Compound	Symmetry	System	Functional	Remark	Result	measured
Pd$_{2}$AuSbSn	P3m1, No. 156	-	MACE-MPA-0 (machine-learned potential)	-	G$_{H}$ 7.96 GPa; aggregate Young's modulus Y (VRH) 23.24 GPa; elastic stiffness c11 121.6 GPa; elastic stiffness c12 91.70 GPa; elastic stiffness c13 77.84 GPa; elastic stiffness c33 139.1 GPa	-
Rb3ErBi2S6	C2/m	-	r2SCAN+rVV10	-	volume per atom 27.7 Å^3/atom	-
HgNpCl5	P-1	-	r2SCAN+rVV10	-	in-plane m$_{e}$* 13 m₀; electron DOS effective mass 5.8 m₀; effective density of states at the conduction band edge at 300 K 3.5e+20 cm⁻³; energy offset of the next same-spin conduction band 0.03 eV; exchange splitting between the conduction band minima of the two spin channels 0.59 eV; hole mass 31 m₀	-
Cs2AuBi	P42/m	(103) surface	r²SCAN	may be polar	surface formation energy 0.24 J m-2	-
NbIrS$_{4}$	Pmn2$_{1}$, No. 31	electrons in the conduction band	HSE06 + spin-orbit coupling	-	Seebeck coefficient at 600 K and a carrier concentration of 1e+18 cm⁻³ -683 uV/K; Seebeck coefficient at 600 K and a carrier concentration of 1e+19 cm⁻³ -493 uV/K; Seebeck coefficient at 600 K and a carrier concentration of 1e+20 cm⁻³ -295 uV/K; Seebeck coefficient at 600 K and a carrier concentration of 1e+21 cm⁻³ -106 uV/K	-
tetradymite-type Bi2Te2Se	R-3m	-	HSE06	-	calculated largest gap near E$_{F}$ 0.763 eV; calculated E$_{LUMO}$ − E$_{HOMO}$ 0.763 eV	band gap = 0.3 eV (kawazulite, rhombohedral tetradymite-type, single crystal, 295 K, infrared reflectance with Kramers-Kronig analysis)
KGaThBr$_{6}$	P-31c, No. 163	-	r2SCAN+rVV10	-	energy separation ΔE to the next valence band 0.00 eV	-
BaLaNiSbO$_{6}$	Cm, No. 8	pressurized to 4 GPa	HSE06	-	magnetic moment per atom 0.20 μB per atom	-
MgO	-	diffusion of interstitial carbon, rock-salt, charge state +4	HSE06	this method missed its lab check	energy barrier for migration in three dimensions 2.68 eV	-
Sr$_{3}$Ni$_{4}$Si$_{4}$	Immm, No. 71	-	r²SCAN	-	density of states at the Fermi level 0.54 per eV per atom	-
Y$_{2}$CuTe	Cmcm, No. 63	-	r2SCAN+rVV10	-	elastic stiffness constant C$_{44}$ 40.0 GPa; elastic stiffness constant C$_{55}$ 66.4 GPa; elastic stiffness constant C$_{66}$ 22.9 GPa	-
LiScW$_{2}$O$_{8}$	C2/c, No. 15	-	HSE06	-	calculated energy gap 4.89 eV	-
ordered AlAs$_{0.5}$P$_{0.5}$	I-42d, No. 122	-	r²SCAN	-	centroid of the Al-projected phonon DOS 307 cm-1; centroid of the As-projected phonon DOS 179 cm-1; centroid of the P-projected phonon DOS 302 cm-1	-
Tl$_{2}$Ba$_{3}$SrCu$_{2}$HgO$_{10}$	I4mm, No. 107	-	r²SCAN	-	calculated electronic band gap E$_{g}$ with SOC included 0.00 eV	-
Si$_{3}$H	R-3m, No. 166	-	r2SCAN+rVV10	-	effective mass of conduction electrons within the a–b plane 0.21 m₀; electron effective mass along [001] 18 m₀	-
Cs$_{2}$CuCl$_{4}$	Pnma, No. 62	-	r2SCAN+U+rVV10	-	elastic stiffness c33 30.4 GPa; elastic stiffness c44 2.9 GPa; elastic stiffness c66 5.0 GPa	-